- tetragonal YMn4Ga4Al4 [I4/mmm]: DFT-r2SCAN worst-axis resistivity scaling figure of merit ρ_0 × λ 18.7 ×10⁻¹⁶ Ω m², transport spin polarization 27 %
- rhombohedral Rb3Na3CdBr8 [R-3m]: r2SCAN+rVV10 average Rb Bader charge 0.83 e, average Na Bader charge 0.88 e, average Cd Bader charge 1.09 e, average Br Bader charge -0.78 e
- orthorhombic Al4VO7 [Cmcm]: r2SCAN+U cell volume per atom 11.4 Å³/atom
- rock-salt SrSe [Fm-3m], Sr vacancy: r2SCAN+rVV10 with HSE06 band edges charge-state transition level (-/2-) referenced to the VBM 0.98 eV, charge-state transition level (-/2-) under the CBM 2.08 eV
- hexagonal BaMn(CO3)F2 [P6_3/m]: r2SCAN+U and HSE06 static dielectric constant ε_0 12.3
- hexagonal Co [P6/mmm]: DFT-r2SCAN ħω_p 6.74 eV, root-mean-square Fermi velocity 5.14 ×10⁵ m/s, λ × ρ_0 7.10 ×10⁻¹⁶ Ω m², minimum plasma frequency 6.58 eV, maximum Drude plasma frequency 7.06 eV, resistivity–mean free path product along the best axis 7.07 ×10⁻¹⁶ Ω m² [measured: Co (P63/mmc): plasma energy = 3.97 eV (Drude fit by eye to infrared optical constants), product of resistivity and mean free path = 12.2 10⁻¹⁶ Ω m² (film, by Fuchs' model, Fuchs-Sondheimer fit of resistivity against thickness)]
- hexagonal WB4 [P6_3/mmc]: DFT-r2SCAN DOS(E_F) (with SOC) 0.09 per eV per atom, cohesive energy including spin-orbit coupling 6.70 eV atom⁻¹
- monoclinic BaCaMoF7 [P2_1/c]: r2SCAN+U energy separation to the next valence band of the same spin 0.00 eV, separation of the valence-band edges of the two spin channels 2.50 eV
- trigonal SrRuFeO6 [P-31c]: PBEsol+DMFT largest long-lived d-shell local moment in the paramagnetic state 2.893 Bohr magnetons, largest instantaneous d-shell magnetic moment 3.138 Bohr magnetons
- Hf3STe5 [P3m1]: rVV10 lowest zone-centre optic mode frequency (negative when imaginary) 17.21 cm^-1
- monoclinic La2Rh2Cu [C2/c]: DFT-r2SCAN ε″ (interband, 3 eV) 17, ε″ (interband, 5 eV) 8.6
- Ce2NiS4 [P21/m]: DFT-HSE06 calculated E_gap 0.00 eV
- triclinic La5NiRe3O16 [P-1]: r2SCAN+U electron effective mass m* 13.00 m_0
- KLaPdO3 [C2/m]: DFT-r2SCAN c_V(298 K) 0.387 J/(g K)
- hexagonal La4Pd3Te [P6_3/mmc]: r2SCAN+rVV10, with independent particles optical constant k of the film at 365 nm 1.99, refractive index n of the film at 365 nm 2.44
- c-Zr3N4: DFT-r2SCAN formation enthalpy -1.75 eV atom⁻¹
- tetragonal CaLa2In [P4/mmm]: DFT-r2SCAN main component V_zz of the EFG tensor at Ca 0.84 ×10²¹ V/m², asymmetry parameter of the electric field gradient at Ca 0.00, absolute value of eQV_zz/h at the calcium nucleus 0.830 MHz, Ca NQR frequency ν_NQR (highest line) 0.178 MHz, main component V_zz of the EFG tensor at La 12.3 ×10²¹ V/m², asymmetry parameter of the electric field gradient at La 0.19
- tetragonal CaMnIrSi2 [I-4m2]: DFT-r2SCAN reflectance (λ = 450 nm) 41 %, reflectance (λ = 550 nm) 51 %, reflectance (λ = 633 nm) 50 %, reflectance (λ = 650 nm) 50 %
- AgMg(110) on TaSi2(10−11) (C40 type): r2SCAN+rVV10 ideal work of separation 2.26 J/m^2, work of adhesion (limited to the metal's work of cohesion) 2.18 J/m^2, wetting angle 0 degrees, film–substrate separation 1.82 Å
- monoclinic ZnFeO(PO4) [Cc]: r2SCAN+U E_above_hull 38 meV/atom, D_calc 4.17 g/cm3
- orthorhombic CdAs2 [Pna2_1], at T = 300 K: r2SCAN+rVV10 frequency at 50% cumulative lattice thermal conductivity 26 cm^-1, frequency at 90% cumulative lattice thermal conductivity 78 cm^-1
- rhombohedral Na4HgP2 [R-3m], P-on-Hg antisite defect, at the defect's most favorable μ limit: r2SCAN+rVV10 with HSE06 band edges defect formation energy at the valence band maximum (q = +1) 0.40 eV, defect formation energy at the valence band maximum (q = 0) 0.85 eV, defect formation energy at the valence band maximum (q = -1) 2.27 eV
- Sn4GeTe5 [I4], electrons: r2SCAN + spin-orbit coupling (remark: The undoped crystal's own electrons and holes change the coefficient by 10 μV/K or more up to 10¹⁹ per cm³ at 600 K and up to 10²⁰ at 900 K, and the second set's often at heavier doping and lower temperature too. Those values, of which some even have their sign reversed, hang on the gap, and on giving electrons and holes the same relaxation time. r2SCAN usually makes a gap too narrow. HSE06 gives these bands a gap of 0.35 eV) S at carrier concentration 1e+18 cm⁻³ and T = 900 K 49 uV/K, S at carrier concentration 1e+19 cm⁻³ and T = 900 K -42 uV/K, S at carrier concentration 1e+20 cm⁻³ and T = 900 K -248 uV/K, S at carrier concentration 1e+21 cm⁻³ and T = 900 K -148 uV/K
- orthorhombic ordered Sr0.25Ca0.75Si [Pmm2]: DFT-r2SCAN bulk modulus K 53 GPa